{"formula": "CsCl-type AlIr", "xc": "DFT (r2SCAN)", "electrical resistivity at 300 K [uOhm cm]": 3}
{"formula": "GaN", "case": "uniaxial strain ε = -3% along [0001]", "xc": "DFT-PBE", "cell volume per atom [Å3/atom]": 12, "observed": "unstrained GaN (P63mc): volume 11.52 Å³/atom (diffraction)"}
{"formula": "B2 AlRu", "case": "species: O2", "xc": "DFT (r2SCAN)", "energy released on O2 uptake [eV per molecule]": 9.13, "first-step O2 uptake by mass [%]": 18.7}
{"formula": "Ti2PbBaO6", "sg": "No. 107", "xc": "DFT (r2SCAN)", "mass per unit volume [g/cm^3]": 6.84, "signed distance to the hull of all other phases (positive above) [meV/atom]": 5, "E_coh [eV per atom]": 6.10}
{"formula": "Ir", "case": "at p = 5 GPa", "xc": "DFT-PBE", "mean density of states in a window of roughly ±0.2 eV centred on EF [states/eV per atom]": 0.937, "Fermi velocity averaged over the Fermi surface [10⁵ m/s]": 7.730, "directionally averaged bare plasma frequency [eV]": 10.51, "directionally averaged resistivity–mean free path product [10⁻¹⁶ Ω m²]": 3.716, "observed": "Ir (Fm-3m): product of resistivity and mean free path 3.8 10⁻¹⁶ Ω m² (film, 295 K, by Fuchs' model, Fuchs-Sondheimer fit of resistivity against thickness)"}
{"formula": "CuLuBa2O4", "sg": "No. 123", "xc": "DFT (r2SCAN)", "remark": "without LO-TO splitting", "highest Γ-point phonon frequency [1/cm]": 704}
{"formula": "Y2C", "sg": "No. 166", "case": "+1.5% equibiaxial strain in (0001)", "xc": "DFT-PBEsol", "calculated band gap Eg [eV]": 0.0, "observed": "unstrained Y2C (R-3m): band gap 0 eV (metallic, no gap)"}
{"formula": "InPd5As", "sg": "No. 123", "xc": "DFT (r2SCAN)", "net magnetic moment μ [μB/atom]": 0.0}
{"formula": "Si2GeSn", "sg": "No. 115", "case": "-1% equibiaxial strain in (001)", "xc": "revPBE", "calculated band gap Eg [eV]": 0.2}
{"formula": "AgCo2Ta", "sg": "No. 123", "xc": "DFT (LDA)", "E_f [eV per atom]": 0.0}
{"formula": "tetragonal perovskite TiPbO3", "case": "-3% equibiaxial strain in (001)", "xc": "PET-OMat-S (machine-learned potential)", "E_strained − E_unstrained [meV/atom]": 14.11, "average in-plane normal stress (+ tensile, − compressive) [GPa]": -5.523}
{"formula": "Lu2B4O12C2", "sg": "No. 2", "xc": "G0W0 from r2SCAN, before the exciton", "calculated G0W0 band gap without excitonic effects [eV]": 6.65}
{"formula": "Al3NiAg", "sg": "No. 156", "xc": "DFT-PBEsol", "B0 [GPa]": 121}
{"formula": "BaGeO2Te", "sg": "Pma2", "xc": "r2SCAN+rVV10", "cell volume per atom [Å3/atom]": 24}
{"formula": "PbCd3F8", "sg": "No. 221", "xc": "DFT-PBE", "B0 [GPa]": 86}
{"formula": "Ga2BP3", "sg": "Cc", "xc": "DFT (LDA)", "average B-site bond length (4 nearest neighbors) [Å]": 1.990}
{"formula": "VFe3Mn2O8", "sg": "No. 12", "xc": "r2SCAN+U", "maximum local magnetic moment [μ_B]": 4.07, "volume magnetization μ0M [T]": 1.21, "E(lowest non-FM order) − E(FM) [meV per magnetic atom]": 1.3}
{"formula": "MoTaC2", "sg": "No. 187", "xc": "DFT (r2SCAN)", "B0 [GPa]": 332}
{"formula": "Pd", "sg": "Fm-3m", "xc": "PET-OMAD-S (machine-learned potential)", "G_Hill [GPa]": 32.33, "Young's modulus (Voigt–Reuss–Hill average) [GPa]": 92.17, "second-order elastic constant C11 [GPa]": 219.8, "second-order elastic constant C12 [GPa]": 198.9, "second-order elastic constant C44 [GPa]": 65.59, "ν_VRH": 0.425, "observed": "shear modulus 44.1 GPa (polycrystal, 293 K), Young's modulus 123 GPa (polycrystal, 293 K), C11 227 GPa (single crystal), C12 176.04 GPa (single crystal, 300 K), C44 71.7 GPa (fcc, 298 K), Poisson's ratio 0.39 (polycrystal, 295 K)"}
{"formula": "OsCa2H6", "sg": "No. 225", "xc": "hybrid DFT (HSE06)", "calculated minimum direct energy gap [eV]": 4.00}
{"formula": "Zn2CdMgO4", "sg": "No. 6", "case": "uniaxial strain ε = +1% along [001]", "xc": "PBE+D3", "me* [m0]": 0.17}
{"formula": "Ru3Mn", "sg": "No. 123", "xc": "DFT-PBEsol", "net magnetic moment μ [μB/atom]": 0.0}
{"formula": "MgLi2SiS4", "sg": "No. 62", "xc": "DFT (r2SCAN)", "net magnetic moment μ [μB/atom]": 0.0}
{"formula": "InPaO4", "sg": "C2/c", "xc": "r2SCAN+rVV10", "mass per unit volume [g/cm^3]": 8.89, "E_coh [eV per atom]": 6.55}